1. YGeTaO6 in No. 149: PBE density ρ 6.48 g/cc, energy above the convex hull of competing phases 48 meV per atom, cohesive energy per atom 6.52 eV/atom
2. AcTeS in No. 139: r2SCAN, from the optical spectrum conduction-electron plasma energy 5.29 eV
3. BH2 (121) in No. 80: r2SCAN+rVV10 (remark: may be polar) E_surf 0.35 J/m^2
4. BaSrTi2O6 in Cm: r2SCAN density ρ 5.55 g/cc, energy above the convex hull of competing phases 2 meV per atom, cohesive energy per atom 6.45 eV/atom
5. K2Te in Fm-3m: PET-MAD-S 1.6 (machine-learned potential) volume 45.2 Å³ per atom; vs measured: volume = 45.15 Å³/atom (diffraction)
6. zirconium iodide (ZrI3) in No. 189: HSE06 formation energy per atom -1.15 eV/atom; vs measured: ZrI3 (phase not stated): formation enthalpy = -397.48 kJ/mol, or -1.0299 eV/atom (298 K)
7. magnesium nickel arsenide (MgNi2As2) in No. 139: r2SCAN volume 15.4 Å³ per atom
8. La2YLuO6 in Pm: PBEsol calculated min. direct gap 3.740 eV